DFT results

Experimentally, unstrained Li2O (Fm-3m) has an optical gap of 6.6 eV (optical absorption). At the r²SCAN level, Li$_2$O (Fm$\bar{3}$m) (+0.8% biaxial strain in the (110) plane) shows a calculated electronic band gap of 5.7 eV.

According to r²SCAN+U, NiRhBO$_5$ (P$\bar{1}$) has a bulk modulus B$_0$ of 172 GPa.

According to r²SCAN, LaZrPd$_2$ (P4/mmm) has a Zr–Pd nearest-neighbor distance of 2.82 Å and a La–Pd nearest-neighbor distance of 3.30 Å.

At the r²SCAN level, PtZn$_2$Al (Pmmn) shows an absolute value of eQV_zz/h at the aluminum nucleus of 3.96 MHz and a highest nuclear quadrupole resonance frequency of aluminum of 1.19 MHz.

At the r²SCAN+rVV10 level, TlUSe$_2$F (P2$_1$/m) shows an unsigned on-site spin magnetic moment (U, w/ SOC) of 1.48 μB and a total m$_s$ (with SOC) of 1.88 μB per formula unit.

According to r²SCAN, NiPt$_6$Cu (C2/m) has a nickel 3d occupation number per atom of 8.7, a mean energy of the filled nickel 3d states measured from the Fermi level of -2.17 eV, a platinum 5d occupation number per atom of 9.0, a mean energy of the filled platinum 5d states measured from the Fermi level of -3.52 eV, a copper 3d occupation number per atom of 9.7 and a mean energy of the filled copper 3d states measured from the Fermi level of -2.41 eV.

According to r²SCAN, BaRhAg$_2$In$_4$ (R$\bar{3}$m) has a L* value of 75, a CIELAB a* (+ red, − green) of 5, a CIELAB b* of 4 and a C* (CIELAB color) of 6.

At the HSE06 level, CmH$_2$Cl (P$\bar{3}$m1) shows a calculated lowest direct bandgap of 3.03 eV and a bandgap calculated with spin–orbit coupling (SOC) of 2.55 eV.

At the r²SCAN+rVV10 level, bilayer NbS2 (remark: this method failed a lab check: work of separation) shows a work of adhesion of 0.367 J/m².

According to r²SCAN, TiCu6GeS8 (F-43m) has a modulus of rigidity (G) of 22.7 GPa, a modulus of elasticity in tension of 62.5 GPa, a transverse contraction ratio of 0.38, a density of 4.33 g/cm3, a bulk modulus B of 85.9 GPa and a universal elastic anisotropy index of 1.0.

According to r²SCAN, Ni2Ga (C2/m) has a nickel 3d density of states at the Fermi energy per eV per nickel atom of 0.52, a gallium 4s density of states at the Fermi energy per eV per gallium atom of 0.035 and a gallium 4p density of states at the Fermi energy per eV per gallium atom of 0.19.

According to r²SCAN+U, SrYMn$_2$O$_6$ (Pmn2$_1$) has a spontaneous magnetization of 0.73 T and a spin polarization at E$_F$ of 100 %.

According to HSE06, the C-vacancy pair (C$_{\mathrm{S}}$–V$_{\mathrm{S}}$) in 2H-WS$_2$ (remark: shallow levels aren't counted) has a highest charge state in which the defect is stable of 0 e and a most negative thermodynamically stable charge state of -1 e.

According to HSE06, Cu$_4$As$_6$N$_{12}$O (I$\bar{4}$3m) (at 3 GPa) has a highest spin magnetic moment among all atomic sites of 0.548 μB.

At the HSEsol level, ScPt$_2$Ga (P6$_3$/mmc) shows a DOS within ~0.2 eV of E$_F$ of 0.507 states/eV per atom.

At the r²SCAN level, GdAgS$_2$ (P4$_1$2$_1$2) shows an electron density-of-states effective mass of 7.2 m0, an effective density of states in the conduction band at 300 K of 4.8e+20 cm^-3, an energy separation to the next conduction band of the same spin of 0.00 eV, a hole effective mass of 1.4 m0, a m*$_{DOS}$,h of 2.4 m0 and an effective density of states at the valence band edge at 300 K of 9.5e+19 cm^-3.

According to r²SCAN+rVV10 with HSE06 band edges, Ni on Ge's site in K2GeAs2 (Ibam) has an E$_{ZPL}$ (hole capture, initial charge -1) of 0.97 eV, a relaxation energy for hole capture in charge state -1 of 0.28 eV, a mean phonon energy E$_{ph}$ for capture of a hole by the -1 charge state of 18 meV, a Huang–Rhys factor (lower bound) for hole capture in the -1 charge state of 15.8, a crossing-point barrier for nonradiative multiphonon hole capture by the center in charge state -1 of 0.43 eV and a PL peak position for radiative hole capture by the -1 charge state of 0.69 eV.

At the r²SCAN level, Ba$_2$SrAl$_2$Si$_2$ (Immm) shows an elastic stiffness constant C$_{44}$ of 20.0 GPa, an elastic stiffness constant C$_{55}$ of 15.8 GPa and an elastic stiffness constant C$_{66}$ of 33.5 GPa.

At the the study of a defect (r²SCAN+rVV10, against HSE06's band edges) level, interstitial H (H$_{\mathrm{i}}$) in ordered Mg$_{0.8}$Cd$_{0.2}$Te (P3m1) shows an E$_f$(defect) at E$_F$ = (E$_V$ + E$_C$)/2 for the most favorable chemical potentials of 2.06 eV.

At the r²SCAN level, the (11$\bar{2}$0) LaIrAl$_2$ surface (R3m) (4.4 Å film) shows an electron work function of 2.9 eV.

According to r²SCAN+rVV10, amorphous 76.8SiO$_2$·8.1P$_2$O$_5$·15.1MgO (remark: a learned potential made the glass; this method failed its lab check; its conductivities tend to be low) has a vibrational thermal conductivity at 100 K in the Allen–Feldman model of 0.458 W/(m K), a vibrational thermal conductivity at 150 K in the Allen–Feldman model of 0.634 W/(m K), a vibrational thermal conductivity at 200 K in the Allen–Feldman model of 0.756 W/(m K), a vibrational thermal conductivity at 250 K in the Allen–Feldman model of 0.844 W/(m K), a vibrational thermal conductivity at 400 K in the Allen–Feldman model of 1.00 W/(m K) and a vibrational thermal conductivity at 500 K in the Allen–Feldman model of 1.06 W/(m K).

At the r²SCAN level, CaRh6Se8 (R-3) shows an EFG tensor eigenvalue V$_{zz}$ for Ca of -2.79 ×10²¹ V/m², a calcium electric field gradient (EFG) asymmetry parameter of 0.00, an absolute value of eQV_zz/h at the calcium nucleus of 2.75 MHz, a highest nuclear quadrupole resonance frequency of calcium of 0.590 MHz, an EFG tensor eigenvalue V$_{zz}$ for Rh of 2.04 ×10²¹ V/m² and a rhodium electric field gradient (EFG) asymmetry parameter of 0.93.

At the GGA-PBEsol level, BaSb$_2$Al$_2$O$_7$ (R32) (+2.4% uniaxial strain along [11-20], other dimensions held) (remark: without LO-TO splitting) shows a highest phonon wavenumber at q = 0 (without LO–TO splitting) of 966 cm-1.

At the r²SCAN with HSE06's shift level, amorphous In58Sn33Ga9 oxide (remark: a learned potential made the glass) shows a n(633 nm) of 2.098.

According to r²SCAN, Ca$_3$Ag$_3$Al$_8$ (Immm) has an electronic DOS at the Fermi energy of 0.26 per eV per atom.

At the r²SCAN+rVV10 level, LaAgSeS (R$\bar{3}$m) shows a mean Bader atomic volume of silver of 22.0 Å^3, a mean Bader atomic volume of lanthanum of 21.2 Å^3, a mean Bader atomic volume of selenium of 29.1 Å^3 and a mean Bader atomic volume of sulfur of 28.4 Å^3.

At the r²SCAN+rVV10 level, Sr2La4As3O2 (I4/mmm) shows an unscreened Drude plasma energy of 2.54 eV, a minimum principal-axis bare plasma energy ħω_p,min of 0.24 eV, a lowest bulk plasmon energy of 11.76 eV, a solar absorptance of an opaque sample of 65 %, a fraction of daylight transmitted by a 10-nm-thick film of 61 % and a width of the photon-energy range with hyperbolic dispersion of 0.09 eV.

At the r²SCAN level, MgRhIn (P4$_2$/mmc) shows a 400–700 nm absorption cross section per volume of a sphere in water in the small-particle limit of 31 μm²/μm³ and a 700–1350 nm absorption cross section per volume of a sphere in water in the small-particle limit of 6.8 μm²/μm³.

According to r²SCAN+rVV10, ZnMnTe2 (R3m) (at 300 K) has an upper cut-off frequency enclosing 50% of the integrated spectral thermal conductivity κ(ω) for 100 nm grains of 44 cm-1 and an upper cut-off frequency enclosing 90% of the integrated spectral thermal conductivity κ(ω) for 100 nm grains of 89 cm-1.

At the HSE06 level, CuSnF$_5$ (C2/c) shows a calculated lowest direct bandgap of 0.95 eV, a bandgap calculated with spin–orbit coupling (SOC) of 0.90 eV and a calculated E$_g$^dir (with SOC) of 0.94 eV.

At the r²SCAN+rVV10 level, Cs$_4$Hg$_3$Cl$_{10}$ (I4/mmm) shows an effective mass of holes in the a–b plane of 0.49 m0.

At the HSE06 level, a vacancy on the O sublattice (V$_{\mathrm{O}}$) in LaTmO$_3$ (Pnma) (site 4c at 0.45 0.25 0.62) (remark: further charges may be stable; 4f levels left out) shows a double donor level (2+/+) above E$_v$ of 3.28 eV, a double donor level (2+/+) below E$_c$ of 3.17 eV, a donor level (+/0) above E$_v$ of 4.30 eV, a donor level (+/0) below E$_c$ of 2.15 eV, a transition level (0/2-) above E$_v$ of 5.69 eV and a transition level (0/2-) below E$_c$ of 0.76 eV.